| Compound | Symmetry | Functional | Result | experimental value |
|---|---|---|---|---|
| Y₃BaF₁₁ | No. 51 | HSE06 | calculated lowest direct bandgap 7.86 eV; calculated band-gap energy (incl. SOC) 7.71 eV | - |
| C9H13ClO4 | P21 | HSE06 | calculated lowest direct bandgap 5.31 eV; calculated band-gap energy (incl. SOC) 5.18 eV | - |
| Rb3Sc2PuS6 | C2/m | HSE06 | calculated lowest direct bandgap 2.58 eV | - |
| Cu₃MnP₄O₁₆ | No. 6 | HSE06 | calculated lowest direct bandgap 1.03 eV | - |
| LiAlP2S6 | R3 | HSE06+D3 | calculated lowest direct bandgap 3.72 eV; D_calc 2.59 g cm⁻³; E_hull (compound itself excluded from the hull) -28 meV/atom | - |
| Ti2VP3O14 | R-3 | r2SCAN+U | calculated lowest direct bandgap 2.87 eV | - |
| calcium nitride bromide | No. 166 | r2SCAN | calculated lowest direct bandgap 2.80 eV | - |
| C8H18N4O5 | C2 | HSE06 | calculated lowest direct bandgap 5.35 eV; calculated band-gap energy (incl. SOC) 5.20 eV | - |
| Tl₂Se₅ | No. 12 | HSEsol | calculated lowest direct bandgap 0.76 eV; calculated band-gap energy (incl. SOC) 0.61 eV; D_calc 7.06 g cm⁻³; E_hull (compound itself excluded from the hull) 31 meV/atom | - |
| Rb₃CeB₂O₆ | No. 164 | r2SCAN+U | calculated lowest direct bandgap 1.29 eV | - |
| C2H10Ce2F10N2 | C2/c | HSE06 | calculated lowest direct bandgap 4.24 eV; calculated band-gap energy (incl. SOC) 4.12 eV; calculated lowest direct bandgap including spin-orbit interaction 4.12 eV | - |
| NiK₂Sb₂ | No. 63 | HSE06 | calculated lowest direct bandgap 1.21 eV; calculated band-gap energy (incl. SOC) 1.11 eV; calculated lowest direct bandgap including spin-orbit interaction 1.22 eV | - |
| Ag9Ge2O8(NO3) | P1 | HSE06 | calculated lowest direct bandgap 1.35 eV; calculated band-gap energy (incl. SOC) 1.25 eV | - |
| cesium octafluororhenate(VII) | No. 129 | HSE06 | calculated lowest direct bandgap 3.71 eV; calculated band-gap energy (incl. SOC) 3.69 eV; calculated lowest direct bandgap including spin-orbit interaction 3.70 eV | - |
| CuAs2O6 | C2/m | HSE06 | calculated lowest direct bandgap 3.69 eV | - |
| B1 magnesium telluride | - | HSE06 | calculated lowest direct bandgap 3.08 eV; calculated band-gap energy (incl. SOC) 0.77 eV; D_calc 4.83 g cm⁻³; E_hull (compound itself excluded from the hull) 70 meV/atom | MgTe (F-43m): band gap = 3.5 eV (quoted in the Experimental column of Table 1); MgTe (wurtzite, P63mc): density = 3.85 g/cm³; MgTe (zincblende, F-43m): band gap = 3.4 eV (direct, low temperature) |
| PaIn₂LiSe₄ | No. 10 | HSE06 | calculated lowest direct bandgap 1.42 eV; calculated band-gap energy (incl. SOC) 0.82 eV; calculated lowest direct bandgap including spin-orbit interaction 1.18 eV | - |
| AlCo₃O₆ | No. 146 | HSE06 | calculated lowest direct bandgap 3.94 eV | - |
| SnAgLa₃Se₇ | No. 173 | HSE06 | calculated lowest direct bandgap 2.32 eV; calculated band-gap energy (incl. SOC) 2.11 eV; calculated lowest direct bandgap including spin-orbit interaction 2.21 eV | - |
| C₁₄H₂₄LiP | No. 2 | r2SCAN+rVV10 | calculated lowest direct bandgap 4.48 eV | - |
| NpRhKS₃ | No. 63 | HSE06 | calculated lowest direct bandgap 1.16 eV | - |
| USr₂RbSe₅ | No. 71 | HSE06 | calculated lowest direct bandgap 1.50 eV | - |
| NaLi2Ba3H9 | P-3m1 | HSE06 | calculated lowest direct bandgap 3.64 eV; calculated band-gap energy (incl. SOC) 3.19 eV | - |
| HgTl₂SiF₆ | No. 12 | HSE06 | calculated lowest direct bandgap 4.30 eV; calculated band-gap energy (incl. SOC) 3.16 eV; calculated lowest direct bandgap including spin-orbit interaction 3.91 eV | - |